Calculated properties

Crystal & Space group & System & Theory & Remark & Calculated electronic band gap [eV] & measured \\
\hline
cubic double perovskite Ba2YBiO6 & - & - & GW (G₀W₀@r²SCAN) & - & 4.3 & - \\
Ag2CuTaTe4 & P-42m & - & HSE06 hybrid DFT & - & 1.8 & - \\
Pd6Ag2S & Fm-3m, cubic & - & r2SCAN meta-GGA & - & 0.0 & - \\
YCu2Al2 & I4/mmm & - & r2SCAN meta-GGA & - & 0.0 & - \\
InZnI3 & C2/m & - & HSE06 hybrid DFT & - & 3.4 & - \\
Cs4BeAs2 & R-3m & - & LAK & - & 1.1 & - \\
C4H11GaN2S2 & P2_1/c, monoclinic & - & HSE06 hybrid DFT & - & 4.9 & - \\
Pt9AuAl2 & P4/mmm, tetragonal & - & r2SCAN meta-GGA & - & 0.0 & - \\
KCdZn2(BO3)2F & P-31c, trigonal & - & HSE06 hybrid DFT & - & 4.7 & - \\
LiSiP3 & P-42_1m, tetragonal & - & HSE06 hybrid DFT & - & 1.5 & - \\
Nb2Co4AlGa & P4/nmm & 2 + 2 superlattice & PBEsol+DMFT & - & 0.0 & - \\
Zn4In3GaAs4Te4 & P1, triclinic & - & G0W0 with spin-orbit coupling & - & 1.2 & - \\
PdCu2Bi & P3, trigonal & - & r²SCAN+rVV10 & - & 0.0 & - \\
Sc2ZrIn & P4/mmm, tetragonal & under biaxial strain of +1% in the (001) plane & r²SCAN+D3(BJ)-ATM & - & 0.0 & - \\
Zr2PdAuGa2 & P-3m1, trigonal & SL with (m, n) = (2, 2) & HSE06 hybrid DFT & - & 0.0 & - \\
Rb2Ce(BO3)2 & R-3m, rhombohedral & - & r2SCAN meta-GGA & - & 1.6 & - \\
Fe2Rh5Pt & I4/mmm, tetragonal & under biaxial strain of +3% in the (001) plane & r2SCAN meta-GGA & - & 0.0 & - \\
Co2Ni2Pt & C2/m, monoclinic & - & HSE06 hybrid DFT & - & 0.0 & - \\
Pr2GeBrCl & P3m1 & - & HSE06 hybrid DFT & 4f levels left out & 0.5 & - \\
SnTaS3 & Pnma, orthorhombic & - & r²SCAN+rVV10 & - & 0.0 & - \\
Ca3EuBr8 & R-3m, rhombohedral & - & HSE06 hybrid DFT & - & 3.0 & - \\
FeSnF4 & C2/c & - & HSE06 hybrid DFT & - & 2.4 & - \\
wurtzite silver iodide & - & geometry: r2SCAN-rVV10 & PBEsol with ACBN0's U's & - & 2.6 & band gap 2.8 eV \\
Ba2BeN2 & I4/mmm, tetragonal & +1.5% [100] uniaxial strain & GW (G₀W₀@PBE) & - & 1.6 & - \\